First-principles data

- BiSb$_{3}$Te$_{6}$ (Cm, monoclinic), missing tellurium atom (V$_\text{Te}$), crystallographic site 2a located at 0.77, 0, 0.59: r2SCAN+rVV10 with HSE06 band edges (remark: further charges may be stable) (+2/0) transition level above the valence band 0.32 eV, (+2/0) transition level below the conduction band 0.20 eV
- LuPt deposited on amorphous HfO$_{2}$: r²SCAN (remark: a learned potential made the glass) work function of the separated electrode 3.19 eV, unrelaxed W$_{ad}$ 2.94 J m-2
- C14H8ClCrHgNO3 (P21): r2SCAN+rVV10 density-of-states mass of conduction electrons 5.5 m0, conduction band effective density of states N$_{c}$ at 300 K 3.3e+20 per cm³, energy difference between the first and second conduction bands 0.00 eV, DOS effective mass m*$_{DOS}$ (holes) 22 m0, effective density of states in the valence band at 300 K 2.5e+21 per cm³, energy separation between the two highest valence bands 0.00 eV
- GaRuFe$_{2}$ (F$\bar{4}$3m, cubic): r²SCAN average Bader volume of Fe 11.2 Å3, average Bader volume of Ru 16.7 Å3, average Bader volume of Ga 12.0 Å3
- Ga$_{2}$Mn$_{2}$Y$_{2}$C (C2/m, monoclinic): r²SCAN C$_{44}$ 93.0 GPa, C$_{55}$ 70.3 GPa, C$_{66}$ 67.2 GPa, C$_{15}$ 10.2 GPa, C$_{25}$ -6.2 GPa, C$_{35}$ 2.7 GPa
- 51R-SiC, for T = 300 K: r²SCAN cubic anharmonic force as a percentage of the harmonic force at classical thermal displacements 10, four-phonon share of heat-carrying phonon scattering in per cent 1, wave-like tunneling share of κ$_{L}$ in percent 1
- Cd$_{0.364}$Zn$_{0.636}$S (F$\bar{4}$3m, cubic), randomly substituted solid solution: r²SCAN ΔE$_{mix}$ 15.9 meV atom⁻¹, solid-solution interaction parameter W 0.138 eV per shared site, crystal density 4.42 g cm⁻³, volume in excess of the Vegard's law prediction -0.2 %
- Ga2GeO4 (Ama2): r²SCAN shear modulus 27 GPa, modulus of elasticity 69 GPa
- Ag(111) deposited on ZrO$_{2}$(101) (tetragonal zirconia structure): r2SCAN+rVV10 with HSE06 band edges n-SBH 1.56 eV
- SnRuCoMn (Pmmm, orthorhombic): PBEsol+SOC calculated E$_{gap}$ 0.00 eV
- TiAu3 (Pm-3m): HSE ΔH$_{f}$ -0.14 eV/atom
- AuRhSr$_{2}$ (Amm2, orthorhombic): r²SCAN L* (CIELAB colour) 77, CIELAB a* 0.00, colour coordinate b* 3, metric chroma C*$_{ab}$ 3
- xenotime TmPO$_{4}$: r²SCAN shear modulus 76.1 GPa, modulus of elasticity 198 GPa, Poisson's ratio 0.30, crystal density 6.37 g cm⁻³, bulk modulus under hydrostatic loading 160 GPa, elastic anisotropy index Aᵁ 2.5 [measured: Young's modulus 162 GPa (polycrystal, 98% dense), Poisson's ratio 0.303 (polycrystal, 98% dense), bulk modulus 144 GPa (zircon, 300 K, high-pressure XRD)]
- AgMgGaF6 (P-31c), at 300 K: r²SCAN median group velocity of heat-carrying phonons along the direction of lowest thermal conductivity 1.3 km/s, median lifetime of phonons carrying heat along the worst-conducting direction 4.9 ps
- InAgPt$_{2}$ (P4/mmm, tetragonal): r²SCAN first-neighbor distance r(Pt–Ag) 2.84 Å, first-neighbor distance r(Pt–In) 2.84 Å
- (100) Al$_{3}$CuPt$_{4}$ surface (Fmmm, orthorhombic), t$_{film}$ = 7.9 Å: GGA-PBEsol surface formation energy 1.91 J m-2
- Au$_{3}$SrBa$_{2}$ (P$\bar{3}$m1, trigonal): r²SCAN unscreened plasma frequency 3.94 eV, rms electron group velocity at E$_{F}$ 4.99 ×10⁵ m/s, ρ·λ 16.7 ×10⁻¹⁶ Ω m², ω$_{p}$,min 3.81 eV, maximum plasma energy ħω_p 4.01 eV, ρ$_{0λ}$ along the best axis 16.0 ×10⁻¹⁶ Ω m²
- (100) Bi$_{2}$Ba$_{2}$O$_{5}$ surface (P2$_{1}$/c, monoclinic), against: water: r²SCAN depth of the valence band maximum below the vacuum level in semilocal DFT 4.89 eV, surface semilocal EA 2.57 eV
- PdNa$_{2}$P$_{2}$O$_{7}$ (C2/c, monoclinic): r²SCAN first-neighbor distance r(P–O) 1.49 Å, first-neighbor distance r(Pd–O) 2.01 Å, first-neighbor distance r(Na–O) 2.30 Å
- C$_{8}$H$_{13}$I$_{2}$NO (P2$_{1}$, monoclinic): r2SCAN+rVV10 first-neighbor distance r(H–N) 1.04 Å, first-neighbor distance r(C–H) 1.08 Å, first-neighbor distance r(C–O) 1.23 Å, first-neighbor distance r(C–I) 2.09 Å, first-neighbor distance r(H–I) 2.48 Å
- Ga4AsP3 (P-43m), at 300 K: r²SCAN median mean free path (MFP) of heat-conducting phonons 370 nm, κ-weighted median phonon speed 3.0 km/s, median τ of heat-carrying phonons 130 ps
- BiNiAs (P2$_{1}$/c, monoclinic): r²SCAN maximum ρλ over the transport axes 18.1 ×10⁻¹⁶ Ω m²
- Sr2P7I (P213): r2SCAN+rVV10 and r2SCAN (remark: signs depend on the cell's orientation) d$_{14}$ 11.9 pC/N
- GaAlTe2 (Pnma): r2SCAN+rVV10 bulk modulus 28 GPa